Computed values

- alpha-LiIO3: r²SCAN0 clamped-ion dielectric permittivity ε(∞) 3.13 [experiment: electronic permittivity 3.06 (along c, measured optical dielectric tensor)]
- Ti2C (space group Pbcn, orthorhombic): HSE06 (remark: doubtful: it includes the strain energy of another functional's geometry) ΔE (vs. Fd-3m phase) 72.41 meV per atom
- Sr2YBiO6 (space group Pn-3, cubic): r2SCAN total magnetic moment per atom 0.00 μ_B/atom
- Ba2NbVO6 (space group I4/mmm, tetragonal): r²SCAN+U valence-band separation Ev1 − Ev2 within the VBM spin channel 0.00 eV
- SrMg22Zn6 (space group Fm-3m, cubic): r2SCAN interband ε2 at 0.5 eV 120, interband ε2 at 0.75 eV 71, interband ε2 at 1 eV 58, interband ε2 at 1.25 eV 33, interband ε2 at 1.5 eV 26, interband ε2 at 2 eV 16
- melt-quenched amorphous Fe–Si–B (80.2 at.% Fe, 8.6 at.% Si and 11.2 at.% B): r2SCAN (remark: a learned potential made the glass) phonon heat capacity Cv(100 K) in the harmonic approximation 0.241 J/g·K, phonon heat capacity Cv(150 K) in the harmonic approximation 0.337 J/g·K, phonon heat capacity Cv(200 K) in the harmonic approximation 0.394 J/g·K, phonon heat capacity Cv(250 K) in the harmonic approximation 0.429 J/g·K, phonon heat capacity Cv(300 K) in the harmonic approximation 0.451 J/g·K, phonon heat capacity Cv(400 K) in the harmonic approximation 0.477 J/g·K
- CsB9H14 (space group P-1, triclinic): r2SCAN single-crystal elastic constant C24 1.5 GPa, single-crystal elastic constant C25 -0.6 GPa, single-crystal elastic constant C26 -3.2 GPa, single-crystal elastic constant C34 -1.7 GPa, single-crystal elastic constant C35 0.0 GPa, single-crystal elastic constant C36 -1.0 GPa
- Ba12Ag6Al (space group Im-3): r2SCAN Vzz(Al) 0.00 ×10²¹ V/m²
- Ca2MgSn5 (space group Pbam, orthorhombic): r2SCAN interband ε2 at 0.5 eV 164, interband ε2 at 0.75 eV 94, interband ε2 at 1 eV 65, interband ε2 at 1.25 eV 47, interband ε2 at 1.5 eV 34, interband ε2 at 2 eV 17
- LiBe2AlSe4 (space group I-42m, tetragonal): HSE06 calculated bandgap 3.65 eV
- Ni2Sn5 (space group C2/c): r2SCAN L* (CIELAB colour) 86, a* 1, CIE 1976 b* coordinate 2, chroma C* 2
- Cu2InAlTe4 (space group I-4): r2SCAN lattice thermal conductivity along the a axis at 300 K from the Boltzmann transport equation with r2SCAN 7.62 W/mK, r2SCAN lattice thermal conductivity κL in the b direction at 300 K from the phonon Boltzmann equation 7.62 W/mK, c-axis κ_lat at 300 K from first-principles Boltzmann transport (r²SCAN) 7.12 W/mK, phonon MFP at 50% of cumulative κL at 300 K from the Boltzmann transport equation with r2SCAN 158.7 nm, κL (avg., isotopically pure, 300 K, r2SCAN-BTE) 7.56 W/mK, relative weight of four-phonon processes in the scattering of heat-conducting phonons at 300 K (r2SCAN Boltzmann transport) 15.2 %
- La3Ni3Ga (space group Cmcm, orthorhombic): r2SCAN plasma frequency ωp 2.70 eV, root-mean-square Fermi velocity 2.65 ×10⁵ m/s, figure of merit ρ0λ 19.4 ×10⁻¹⁶ Ω m², ωp,min 2.35 eV, largest principal value of ωp 3.14 eV, ρλ product along the best axis 14.9 ×10⁻¹⁶ Ω m²
- beta-CoSO4: r²SCAN+U total magnetic moment per atom 0.00 μ_B/atom
- La6GeP2Se3 (space group C2/m, monoclinic): r²SCAN+rVV10 bulk modulus 73 GPa
- YFeGe3 (space group Cmcm, orthorhombic): r2SCAN calculated bandgap 0.00 eV